Ti4NbNi5Sn5 (R3m)
functional: DFT-r2SCAN
optical absorption per unit volume of a small spherical particle in water between 400 and 700 nm: 10 μm²/μm³
optical absorption per unit volume of a small spherical particle in water between 700 and 1350 nm: 1.1 μm²/μm³

Hf2AlN (R-3m)
functional: DFT-r2SCAN
average net Bader charge per Hf atom: 1.44 e
average net Bader charge per Al atom: -0.91 e
average net Bader charge per N atom: -1.98 e

NaCuCd2F8 (Cmmm)
functional: DFT-r2SCAN
electron effective mass mn* (density of states): 7.6 m₀
effective density of states in the conduction band at 300 K: 5.3e+20 per cm³
CB1–CB2 separation within the CBM spin channel: 0.28 eV
hole effective mass mp*: 15 m₀
valence-band density-of-states effective mass: 12 m₀
300 K effective density of valence-band states NV: 1.1e+21 per cm³

SrO2 (C2/c), S on O's site
functional: DFT-HSE06
(1+/0) donor level above the valence band: 1.15 eV
donor ionization energy (1+/0): 4.02 eV

PrCu2Sn2 (P4/nmm)
functional: DFT-r2SCAN
Bader volume averaged over Pr sites: 22.4 Å³
Bader volume averaged over Cu sites: 16.8 Å³
Bader volume averaged over Sn sites: 24.7 Å³

LaRh3SnB (Cmcm)
functional: DFT-r2SCAN
plasma frequency ωp: 2.45 eV
root-mean-square Fermi velocity: 3.48 ×10⁵ m/s
ρ0 × λ: 30.2 ×10⁻¹⁶ Ω m²
minimum plasma frequency: 1.90 eV
ħω_p (max): 2.75 eV
ρλ along the most favorable axis: 25.8 ×10⁻¹⁶ Ω m²

Cu2ThSb2 (P-3m1)
functional: PET-OMat-S (machine-learned potential)
lowest zone-centre optic mode frequency (negative when imaginary): 28.08 1/cm

ABW-type CsAlSiO4, conduction electrons
functional: HSE06 with spin–orbit coupling
thermopower S with 1e+18 carriers/cm³ at 600 K: -475 uV/K
thermopower S with 1e+19 carriers/cm³ at 600 K: -280 uV/K
thermopower S with 1e+20 carriers/cm³ at 600 K: -109 uV/K

Ti6SnSb (Pm-3)
functional: DFT-r2SCAN
plasma frequency ωp: 2.74 eV
root-mean-square Fermi velocity: 2.17 ×10⁵ m/s
ρ0 × λ: 16.6 ×10⁻¹⁶ Ω m²
transport spin polarization: 19 %

Ac2P3N7 (C2/c)
functional: r2SCAN shifted to the HSE06 gap
long-wavelength refractive index: 2.18
electronic dielectric constant: 4.75
refractive index at 589 nm: 2.22
birefringence Δn at long wavelengths: 0.080
birefringence Δn at 589 nm: 0.089
Abbe number (νd): 36

GaCrWO6 (P4_2nm)
functional: r2SCAN+U and HSE06
stiffness matrix element C11: 302 GPa
stiffness matrix element C12: 207 GPa
stiffness matrix element C13: 151 GPa
stiffness matrix element C33: 469 GPa
stiffness matrix element C44: 117 GPa
stiffness matrix element C66: 216 GPa

Zr6CoPd (I4/mmm)
functional: DFT-r2SCAN
real part ε1 of the complex permittivity for 633 nm light: -8.3
ε″(633 nm): 23

NbSe2/1L WSSe (Se side down)
functional: r2SCAN+rVV10 with HSE06 band edges
remark: this method failed a lab check: a barrier's change between two contacts, against spectra
Schottky barrier Φn: 1.946 eV
Schottky barrier Φp: -0.016 eV

a-O0.6667Zr0.3333, Pt replacing Zr (Pt_{Zr})
functional: DFT-HSE06
remark: this method missed its lab check; a learned potential made the glass
trap level σ over sites (vertical transition -3 → -2, energies from Ev): 0.42 eV
trap level σ over sites (vertical transition -4 → -3, energies from Ev): 0.76 eV

FeCo3Ni3 (I4mm), (107) surface
functional: DFT-r2SCAN
specific surface energy: 2.29 J m-2

AlB2-type ZrB2 (P6/mmm)
functional: DFT-r2SCAN
thermal expansion coefficient along the a axis at 300 K: 4.6 ×10⁻⁶ K⁻¹
coefficient of linear thermal expansion (CLTE) parallel to b at 300 K: 4.6 ×10⁻⁶ K⁻¹
coefficient of thermal expansion (CTE) in the c direction at 300 K: 5.9 ×10⁻⁶ K⁻¹
experimental value: linear thermal expansion coefficient = 6.8 10⁻⁶/K (hexagonal, in the basal plane, 298 to 1273 K), linear thermal expansion coefficient = 5.9 10⁻⁶/K (along c, 300 K, high-temperature X-ray powder diffraction)

ZnAl2Te2Se2 (C2), at 300 K
functional: r2SCAN+rVV10
intragrain lattice thermal conductivity along a for a grain size of 100 nm: 4.0 W/(m K)
lattice contribution to the thermal conductivity along b within one grain of size 100 nm: 3.5 W/(m K)
intragrain lattice thermal conductivity along c for a grain size of 100 nm: 3.7 W/(m K)

Mo2Te3S (P3m1)
functional: r2SCAN+rVV10
conduction-band effective mass: 0.86 m₀

V4C3 (Cmmm)
functional: DFT-r2SCAN
450 nm reflectance: 50 %
550 nm reflectance: 56 %
633 nm reflectance: 55 %
650 nm reflectance: 55 %

Y2Au3Al5 (Ibam)
functional: DFT-r2SCAN
L*: 74
a* value: 2
CIELAB yellow-blue coordinate b*: -1
C* value in CIELAB color space: 2

InAl2P3 (Cc), (010) surface plane, film thickness 5.9 Å
functional: WC
computed band-gap energy: 0.65 eV

ordered AlP0.6As0.4 (R3m), biaxially strained by +2.4% in the (0001) plane, cell otherwise fixed
functional: DFT-r2SCAN
ΔE vs. the undeformed cell: 15.47 meV per atom
mean in-plane stress (negative in compression): 4.593 GPa

Ni3Cu3Te (P3)
functional: DFT-r2SCAN
ρ: 8.11 g/cm^3
formation energy with respect to competing phases: 126 meV per atom
atomisation energy per atom: 3.92 eV per atom
N(EF): 0.63 per eV per atom

MgIn2GeN4 (Pc)
functional: DFT-r2SCAN
ε_elec from r2SCAN: 5.93